DFT results

Formula; Space group; System; observed; Theory; Remark; Result
ordered Zr0.25Ti0.75As; P3m1, No. 156; -; -; DFT (r2SCAN); -; "nearest-neighbour bond length d(Ti–As) 2.53 Å; nearest-neighbour bond length d(Zr–As) 2.67 Å"
Cu2Ba; Fd-3m, No. 227; -; -; DFT (LDA); -; formation enthalpy 0.14 eV/atom
Na2InVBr6; P1; -; -; r2SCAN+U+rVV10; -; "effective mass mn* for electrons 12° away from [1−11] 1.4 m0; effective mass mn* for electrons 5° away from [1−1−1] 3.8 m0; effective mass mn* for electrons 8° away from [11−1] 16 m0"
PtCo2; Cmcm, No. 63; -; -; DFT (r2SCAN); -; "principal EFG component Vzz at the Co site -1.14 ×10²¹ V/m²; quadrupole asymmetry parameter for cobalt 0.65; magnitude of the Co quadrupole coupling constant 11.6 MHz; maximum cobalt nuclear quadrupole resonance (NQR) frequency 2.37 MHz"
PdCaSi3; I4mm, No. 107; -; -; DFT-PBEsol; -; volume 17.3 A^3/atom
cadmium(II) selenide (CdSe); R3m, No. 160; -; CdSe (P63mc): band gap = 1.7 eV (bulk); DSH; -; computed minimum direct band gap 1.736 eV
BiY3O7; P-1, No. 2; 300 K; -; DFT (r2SCAN); -; "wavenumber below which modes carry 50% of the heat in a polycrystal with 100 nm grains 63 cm⁻¹; wavenumber below which modes carry 90% of the heat in a polycrystal with 100 nm grains 243 cm⁻¹"
BiInAu3; P21/m, No. 11; -; -; DFT (r2SCAN); -; "n(Bi 6s) per atom summed over filled states 1.9; Bi 6s-band center vs. EF (occupied states) -10.94 eV; n(Bi 6p) per atom summed over filled states 3.1; Bi 6p-band center vs. EF (occupied states) -3.53 eV"
VAlSr2O5; Ima2, No. 46; -; -; hybrid DFT (HSE06); -; computed smallest valence-to-conduction band separation at the same k-point 2.60 eV
BNH5Cl; Cmc21, No. 36; -; volume = 10.29 Å³/atom (150 K, diffraction); HSE06+D3; -; volume 10.0 A^3/atom
Mn2Y2Ge2C; C2/m, No. 12; -; -; DFT (r2SCAN); -; "principal EFG component Vzz at the Y site -3.07 ×10²¹ V/m²; quadrupole asymmetry parameter for yttrium 0.96; principal EFG component Vzz at the Mn site -5.26 ×10²¹ V/m²; quadrupole asymmetry parameter for manganese 0.26; magnitude of the Mn quadrupole coupling constant 42.0 MHz; maximum manganese nuclear quadrupole resonance (NQR) frequency 12.4 MHz"
Y2CaP; R-3m, No. 166; -; -; r2SCAN+rVV10; -; (ρλ)_max (worst transport axis) 40.6 ×10⁻¹⁶ Ω m²
AgNaCl3; R-3c, No. 167; -; -; DFT (r2SCAN); -; "ε″ (interband, 0.5 eV) 10; ε″ (interband, 0.75 eV) 6.1; ε″ (interband, 1 eV) 2.8; ε″ (interband, 1.25 eV) 1.7; ε″ (interband, 1.5 eV) 1.5; ε″ (interband, 2 eV) 2.5"
In4Pt3Pd; R3, No. 146; -; -; DFT (r2SCAN); -; "principal EFG component Vzz at the Pd site 0.93 ×10²¹ V/m²; quadrupole asymmetry parameter for palladium 0.00; magnitude of the Pd quadrupole coupling constant 14.8 MHz; maximum palladium nuclear quadrupole resonance (NQR) frequency 4.43 MHz"
Al2CuPd2Y3Mg; Amm2, No. 38; (110) slab, 7.5 Å thick layer; -; DFT (LDA); -; workfunction 3.04 eV
ZnHf4C2; Cmcm, No. 63; -; -; DFT (r2SCAN); -; "n(Hf 5d) per atom summed over filled states 3.0; Hf 5d-band center vs. EF (occupied states) -2.45 eV; n(Zn 3d) per atom summed over filled states 9.9; Zn 3d-band center vs. EF (occupied states) -7.34 eV; n(C 2p) per atom summed over filled states 3.4; C 2p-band center vs. EF (occupied states) -3.21 eV"
CoMn3Hf4; P2/m, No. 10; -; -; DFT (r2SCAN); -; "n(Hf 5d) per atom summed over filled states 3.2; Hf 5d-band center vs. EF (occupied states) -2.05 eV; n(Mn 3d) per atom summed over filled states 5.7; Mn 3d-band center vs. EF (occupied states) -2.44 eV; n(Co 3d) per atom summed over filled states 7.8; Co 3d-band center vs. EF (occupied states) -2.35 eV"
Sn2GeI6; P-31m, No. 162; -; -; r2SCAN+rVV10; -; "1L electron affinity 3.68 eV; monolayer thickness between outermost atomic centers 3.64 Å; relaxation strain of the exfoliated layer 0.0 %; bulk layer spacing d 7.00 Å; closest interlayer contact distance 4.14 Å"
ZnAg14Cu; Amm2, No. 38; -; -; DFT (r2SCAN); -; "average Bader volume per Cu atom 13.9 Å³; average Bader volume per Ag atom 17.2 Å³; average Bader volume per Zn atom 13.9 Å³"
ordered CdTe0.2S0.8; I-4m2, No. 119; -; -; r2SCAN with spin–orbit coupling; The undoped crystal's own electrons and holes change the coefficient by 10 μV/K or more up to 10¹⁸ per cm³ at 900 K, and the second set's often at heavier doping and lower temperature too. Those values hang on the gap, and on giving electrons and holes the same relaxation time. r2SCAN usually makes a gap too narrow. HSE06 gives these bands a gap of 1.21 eV; "Seebeck coefficient S of the undoped material at 600 K -434 uV/K; Seebeck coefficient S of the undoped material at 900 K -277 uV/K"
LaPd5Ag2; I4/mmm; -; -; DFT (r2SCAN); -; formation enthalpy -0.44 eV/atom
KCuC2O6; R-3, No. 148; -; -; DFT (r2SCAN); -; "principal EFG component Vzz at the K site -3.79 ×10²¹ V/m²; quadrupole asymmetry parameter for potassium 0.00; magnitude of the K quadrupole coupling constant 5.52 MHz; maximum potassium nuclear quadrupole resonance (NQR) frequency 2.76 MHz; principal EFG component Vzz at the Cu site -0.42 ×10²¹ V/m²; quadrupole asymmetry parameter for copper 0.00"
CuIrSiS4; Imma; -; -; r2SCAN with spin–orbit coupling; The undoped crystal's own electrons and holes change the coefficient by 10 μV/K or more up to 10¹⁸ per cm³ at 900 K, and the second set's often at heavier doping and lower temperature too. Those values hang on the gap, and on giving electrons and holes the same relaxation time. r2SCAN usually makes a gap too narrow. HSE06 gives these bands a gap of 2.05 eV; ni at 900 K 4e+16 cm⁻³
NiO2F2; P-1, No. 2; -; -; GW (G0W0@r2SCAN); -; computed Eg 2.23 eV
MoCrGa2O6; C2/c, No. 15; -; -; r2SCAN+U; -; conduction-band effective mass 7.80 m0
GaLiCs2As2; Pmma, No. 51; -; -; HSE06+D3; -; net magnetization 0.00 μ_B/atom
ThCa2H8; Immm, No. 71; -; -; DFT (r2SCAN); -; VB1–VB2 splitting 0.52 eV
Mn12Mo12C5; F-43m, No. 216; -; -; DFT (r2SCAN); -; "modulus of elasticity in shear 113 GPa; Young modulus 279 GPa"
AuCu3-type Pt3Y; -; -; -; Ziman's formula (on r2SCAN's electron-phonon coupling, with PBEsol's spin-orbit correction); -; phonon-limited TCR at room temperature (r2SCAN, including any SOC correction) 0.347 % per K
C6F4I2; P21/c, No. 14; external pressure of 0.5 GPa; C6F4I2 (P21/c) at ambient pressure: volume = 17.39 Å³/atom (180 K, diffraction); rVV10; -; volume 16.6 A^3/atom
Hf2ON2; Cc; -; -; DFT (r2SCAN); -; formation enthalpy -2.40 eV/atom
HgC4N2H4Cl2; Imma, No. 74; -; -; r2SCAN+rVV10 shifted to the HSE06 gap; -; "n∞ 1.89; electronic contribution to the dielectric constant 3.57; refractive index at 589 nm 1.94; zero-frequency electronic birefringence Δn(0) 0.247; birefringence at 589 nm 0.273; V-number 23"